Y2ZnO4 in C2/m, Cl on O's site, site 4i at 0.3 0 0.93 by HSE06 hybrid DFT => charge-state transition level (+1/−1) referenced to the VBM 2.95 eV, charge-state transition level (+1/−1) under the CBM 1.68 eV
(100) calcium tungsten oxide surface in I41/amd, outermost layer O, subsurface CaWO2 by r2SCAN meta-GGA => energy of occupied surface states above the valence band maximum 0.30 eV, tensile surface stress τ averaged over in-plane directions 0.8 N/m
Au1 F6 H1 Rb2 in I4/mmm by r²SCAN shifted to the HSE06 gap => direct absorption onset at α = 1 μm⁻¹ 4.71 eV, theoretical absorption onset relative to the band gap 0.65 eV, direct absorption onset at α = 10 μm⁻¹ 5.20 eV, direct-transition absorption coefficient α(589 nm) 0.00 per μm, ideal solar cell efficiency η (thickness L = 0.5 μm, direct absorption) 0.0 %
Au1 Rh1 Ti2 in P4/mmm by r2SCAN meta-GGA => reflectance trough wavelength 490 nm, minimum reflectance of the dip 45 %
K2BaCdBr6 in R3 by HSE06 hybrid DFT => theoretical minimum direct band gap 4.86 eV, theoretical Eg (with SOC) 4.67 eV, theoretical minimum direct band gap with spin-orbit coupling 4.72 eV
indium(III) nitride in P42/mnm by r2SCAN meta-GGA => shear elastic modulus 47 GPa, Young's modulus (Y) 126 GPa
Ge2 Pd2 Yb1 in I4/mmm by r2SCAN meta-GGA => imaginary part of the interband dielectric function at 0.5 eV 81, imaginary part of the interband dielectric function at 0.75 eV 50, imaginary part of the interband dielectric function at 1 eV 39, imaginary part of the interband dielectric function at 1.25 eV 19, imaginary part of the interband dielectric function at 1.5 eV 15, imaginary part of the interband dielectric function at 2 eV 9.8
Pa-3 PdAs2(111) on R-3c Al2O3(0001) by r²SCAN+rVV10 => minimum interfacial distance 2.02 Å, interface dipole Δ 0.30 eV
marcasite-type iron diselenide by r2SCAN meta-GGA => lowest zone-center optical phonon frequency (negative if imaginary) 152.4 cm-1, κl,avg (300 K) 27.35 W/m·K, isotopically pure lattice thermal conductivity κ_pure at 300 K, averaged over x, y and z 32.95 W/m·K; vs experiment: thermal conductivity = 7.96 W/(m K) (polycrystal, 99.7% dense, 300 K, less the electrons' part, laser flash)
Bi1 Ga1 Sn2 in P4/mmm by r²SCAN+rVV10 => shear elastic modulus 8.5 GPa, Young's modulus (Y) 24.2 GPa, Poisson's ratio (μ) 0.42, D_calc 8.15 g/cm³, bulk modulus 52.1 GPa, universal anisotropic index 3.7
I2 K2 O1 Rb2 in I4/mmm by r²SCAN+rVV10 => enthalpy of formation -1.5 eV atom⁻¹
ThSi2-type YSi2 in I41/amd, -1.5% biaxial strain in the (110) plane by r2SCAN meta-GGA => lowest zone-center optical phonon frequency (negative if imaginary) 108.5 cm-1
tungsten(VI) dichloride dioxide in Pmc21, chlorine interstitial by DD-RSH-CAM => charge-state transition level (+1/0) referenced to the VBM 3.15 eV, charge-state transition level (+1/0) under the CBM 1.48 eV, charge-state transition level (0/−1) referenced to the VBM 4.31 eV, charge-state transition level (0/−1) under the CBM 0.32 eV
Ag1 F2 Na1 in P21/m, uniaxial [100] strain of -1% by r2SCAN meta-GGA => lowest zone-center optical phonon frequency (negative if imaginary) 61.15 cm-1, direction-averaged optical dielectric constant 2.875, polarization-averaged long-wavelength refractive index 1.696
LiGa2AsS2 in I-4m2 by r2SCAN meta-GGA => D_calc 3.78 g/cm³, E_hull (compound itself excluded from the hull) 42 meV atom⁻¹, cohesive energy per atom 3.58 eV atom⁻¹
As1 Ca3 Sb1 in Pmmn by r²SCAN + spin-orbit coupling (remark: The undoped crystal's own electrons and holes change the coefficient by 10 μV/K or more up to 10¹⁸ per cm³ at 900 K, and the second set's often at heavier doping and lower temperature too. Those values hang on the gap, and on giving electrons and holes the same relaxation time. r2SCAN usually makes a gap too narrow. HSE06 gives these bands a gap of 1.19 eV) => undoped Seebeck coefficient at 600 K in the density-of-states scattering model -147 μV K⁻¹, undoped Seebeck coefficient at 900 K in the density-of-states scattering model -46 μV K⁻¹
MoNiP2 in P63/mmc by HSE06 + spin-orbit coupling => thermopower S (undoped, T = 300 K) 1 μV K⁻¹, thermopower S (undoped, T = 600 K) -1 μV K⁻¹
Br1 Cl5 Hf1 Rb2 in I4mm by r²SCAN+rVV10 => hole effective mass mh* in the (001) plane 2.3 m_0, hole effective mass along the c axis 0.99 m_0
Ca1 Cu10 La1 in Pmmm by r2SCAN meta-GGA => bulk resistivity times mean free path along the axis where the product is largest 20.3 ×10⁻¹⁶ Ω m²
As2S5 in C2/c, electrons by r²SCAN + spin-orbit coupling => Seebeck coefficient α for a doping density of 1e+18/cm³ at 300 K -665 μV K⁻¹, Seebeck coefficient α for a doping density of 1e+19/cm³ at 300 K -466 μV K⁻¹, Seebeck coefficient α for a doping density of 1e+20/cm³ at 300 K -268 μV K⁻¹, Seebeck coefficient α for a doping density of 1e+21/cm³ at 300 K -71 μV K⁻¹
(100) Mg1 O3 Sn2 surface in Pnma, outermost layer O, subsurface MgSn and Sn, from the bulk band edges by r2SCAN meta-GGA => surface EA 3.6 eV
barium digermanate in Cmce, T = 600 K by r2SCAN meta-GGA => cubic-to-harmonic force ratio in percent at classical thermal displacements 20, Γ_4ph as a percentage of Γ_total for heat-carrying phonons 9, coherences' conductivity κC as a percentage of total lattice thermal conductivity 19
Sn1 Yb2 in P63/mmc by r2SCAN meta-GGA (remark: One compound that might be among its lowest competing phases, Yb5Sn3 (from the Materials Project, space group P6_3/mcm, with 16 atoms in its primitive cell), went uncalculated, so the energy above the hull may be too low) => E above hull 0.0 meV atom⁻¹
Au1 Mg4 Rh3 in R-3m by r2SCAN meta-GGA => minimum Mg–Rh interatomic distance 2.63 Å, minimum Mg–Au interatomic distance 2.73 Å